Calculated properties

* MnNiPtAl (I-4m2): DFT-r2SCAN V/N 13.4 Å^3/atom
* CaCo3Si2 (P6/mmm, No. 191): DFT-r2SCAN V/N 13.6 Å^3/atom
* Zr6PtBi (Pm-3, No. 200): DFT-r2SCAN V/N 21.5 Å^3/atom
* Cm4Po3S4 (C2/m, No. 12): r2SCAN+rVV10 V/N 29.8 Å^3/atom
* Zr3Co3Sb3H2 (P-62m, No. 189): DFT-r2SCAN V/N 14.8 Å^3/atom
* NdYAl2O6 (P21/m): DFT-r2SCAN V/N 10.4 Å^3/atom
* NbPdSi (Imma, No. 74): MACE-MPA-0 (machine-learned potential) V/N 15.0 Å^3/atom
* AlSb (R-3m, No. 166), at 2 GPa: TPSS V/N 21.8 Å^3/atom [expt.: AlSb (F-43m) at ambient pressure: volume 28.86 Å³/atom (diffraction)]
* stannite Ag2ZnSiSe4 (I-42m, No. 121): DFT-r2SCAN V/N 24.1 Å^3/atom
* C7H5BF2O3 (P21/c, No. 14): r2SCAN+rVV10 V/N 9.8 Å^3/atom
* La3Au3Sb4 (I-43d, No. 220): r2SCAN+rVV10 V/N 26.2 Å^3/atom
* ThMn7Pt24 (Amm2, No. 38): DFT-r2SCAN V/N 15.5 Å^3/atom